Mo2NiB2 (space group Immm) by DFT-PBEsol => volume 10.1 A^3/atom [measured: volume 10.23 Å³/atom (diffraction)]
Fe5O24P6Te (space group P1, No. 1) by r2SCAN+U => conduction-band effective mass 21° off the bc-plane normal 2.4 m0, m_e* at 18° from the (010) plane normal 2.5 m0, effective mass m_n* for electrons 10° away from [011] 3.0 m0
Li16N8OTa2 (space group R-3, No. 148), (10-17) surface plane, outermost layer N (out of LiTaN2), subsurface Li, half a plane of Li, half a plane of Li, N, LiTaN (out of LiTaN2) and 2 Li by DFT-r2SCAN => filled surface-state position with respect to the VB maximum 1.00 eV, unoccupied surface-state depth (E_c − E_ss) 1.59 eV, direction-averaged surface stress (tensile positive) 0.1 N/m
Cd(10-10)/single-layer MoSSe (Se side down) contact by r2SCAN+rVV10 with HSE06 band edges (remark: this method failed a lab check: a barrier's change between two contacts, against spectra) => n-type Schottky barrier height 0.674 eV, p-type Schottky barrier height 1.27 eV
Br2Co2Te (space group I-4m2, No. 119) by r2SCAN+rVV10 => largest site-resolved magnetic moment 2.31 μB, magnetization 0.00 T, min(E_non-FM) − E_FM -137 meV per magnetic atom
Ti0.9Al0.1O1.95/Ga2AsSb by dielectric-dependent PBE0 (remark: a learned potential made the glass; this method failed its lab check) => calculated insulator band gap 4.752 eV
Rh2Se3 (space group Pbcn) by DFT-HSE06 => calculated E_gap 0.24 eV
P2Se7Zr (space group Fddd, No. 70) by DFT-r2SCAN => band gap E_g neglecting spin-orbit coupling (r2SCAN) 1.25 eV
BCu2DyS4 (space group P3121, No. 152) by DFT-r2SCAN => G 42 GPa, modulus of elasticity in tension 110 GPa
CoH3Rb (space group P63/mmc, No. 194) by DFT-r2SCAN => absorption cross section per unit volume of a small sphere in water from 400 to 700 nm 4.8 μm²/μm³, absorption cross section per unit volume of a small sphere in water from 700 to 1350 nm 18 μm²/μm³
Cs2O3Pb2 (space group I213, No. 199) by r2SCAN+rVV10 => m_e* 0.67 m0
BaMg2S3 (space group Immm, No. 71) by DFT-r2SCAN => enthalpy of formation -1.92 eV/atom
AgCu2MgSc4 (space group R-3m, No. 166) by DFT-r2SCAN => width of the hyperbolic frequency range 0.00 eV, ⟨ε_2^inter⟩ (800–2500 nm) 24
Sr6CdHf(BO3)6 (space group R-3) by DFT-r2SCAN => maximum phonon frequency 1372 cm^-1, highest long-wavelength LO phonon frequency ω_LO 1372 cm^-1, ⟨ω_ph⟩ 463 cm^-1, Debye temperature from the mean lattice vibrational frequency 887 K, widest gap in the phonon density of states 198 cm^-1, zero-point energy 86.0 meV/atom
Au2BaO8Sr4 (space group I4/mmm, No. 139) by DFT-r2SCAN (remark: without LO-TO splitting) => highest optical phonon frequency at Γ 602 cm^-1
ordered Ta0.5Nb1.5CoNi (space group Cm, No. 8), m/n superlattice, m = 2, n = 2 by DFT-HSE06 => calculated E_gap 0.00 eV
Al4Fe2O12Zn3 (space group C2/m, No. 12) by r2SCAN+U => number of electrons in occupied 2p states per O atom 5.2, normalized first moment of the occupied O 2p projected density of states about the VBM -3.25 eV
AgAu3Mg2 (space group C2/m, No. 12) by DFT-r2SCAN => Ag 4d projected DOS at the Fermi level (states/eV per Ag atom) 0.030, Au 5d projected DOS at the Fermi level (states/eV per Au atom) 0.049
Ba2CoS6U (space group Fm-3m, No. 225) by AM05 => magnetic moment per atom 0.10 μ_B/atom
GeSSc4Se2 (space group P2/m, No. 10) by DFT-r2SCAN => average Bader charge of Sc 1.62 e, average Bader charge of Ge -1.96 e, average Bader charge of Se -1.45 e, average Bader charge of S -1.62 e
Pd3Sc2Si (space group P63/mmc, No. 194) by DFT-r2SCAN => B_0 148 GPa
Cu2MnTe4Zn (space group I-42m, No. 121) by r2SCAN+rVV10 (remark: metallic, and in good metals electrons carry most of the heat) => ratio of bulk modulus to shear modulus 5.43, longitudinal sound velocity v_L 3.35 km s⁻¹, v_t 1.29 km s⁻¹, mean acoustic wave velocity 1.46 km s⁻¹, θ_D 145 K, minimum lattice thermal conductivity κ_min 0.37 W m⁻¹ K⁻¹
Na2PSSe2 (space group C2/m, No. 12) by r2SCAN+rVV10 => m*_DOS (electrons) 0.70 m0, effective density of states in the conduction band at room temperature 1.5e+19 cm⁻³, spacing of the two lowest CBs 0.73 eV, effective mass (holes) 1.4 m0, m_dh* 2.0 m0, VB effective density of states at room temperature 6.9e+19 cm⁻³
CuO3Ta (space group Pnma, No. 62), conduction-band electrons by r2SCAN + SOC (remark: The undoped crystal's own electrons and holes change the coefficient by 10 μV/K or more up to 10¹⁹ per cm³ at 900 K, and the second set's often at heavier doping and lower temperature too. Those values hang on the gap, and on giving electrons and holes the same relaxation time. r2SCAN usually makes a gap too narrow. HSE06 gives these bands a gap of 2.03 eV) => S (300 K, doping 1e+18 cm⁻³) -559 μV K⁻¹, S (300 K, doping 1e+19 cm⁻³) -369 μV K⁻¹, S (300 K, doping 1e+20 cm⁻³) -217 μV K⁻¹, S (300 K, doping 1e+21 cm⁻³) -87 μV K⁻¹